Computed values

DFT (LDA) run on D024 Pd3Ti in P6_3/mmc, no. 194 finished: E_f = -0.70 eV atom⁻¹ [measured: formation enthalpy -260 kJ/mol]
r2SCAN+rVV10 run on C12H14Cu3N16O6 in P-1 finished: E_f = -0.12 eV atom⁻¹
DFT (LDA) run on Hf2ZrTiSe8 in C2/m (remark: doubtful: it includes the strain energy of another functional's geometry) finished: E_f = -1.30 eV atom⁻¹
DFT (r2SCAN) run on Au6PtMn in C2/m, no. 12 finished: E_f = -0.10 eV atom⁻¹
DFT (PBEsol) run on AlIn2P2Sb in P-3m1, no. 164 finished: E_f = -0.10 eV atom⁻¹
DFT (r2SCAN) run on ScLiP8 in P-1, no. 2 finished: E_f = -0.45 eV atom⁻¹
DFT (r2SCAN) run on NiTa8 in I4/mmm, no. 139 finished: E_f = -0.02 eV atom⁻¹
DFT (r2SCAN) run on GaAuTi2 in P4/mmm, no. 123 finished: E_f = -0.48 eV atom⁻¹
DFT (r2SCAN) run on MnxSc1−xCoSi (x = 0.25) in Pnma, no. 62, disordered solid solution finished: E_f = -0.68 eV atom⁻¹
SCAN run on YAuGe in P63mc finished: E_f = -1.09 eV atom⁻¹
r2SCAN+U run on Mn2Pb2Li8O11 in P1, no. 1 finished: E_f = -1.88 eV atom⁻¹
DFT (r2SCAN) run on AlCoLa in Pbcm, no. 57 finished: E_f = -0.26 eV atom⁻¹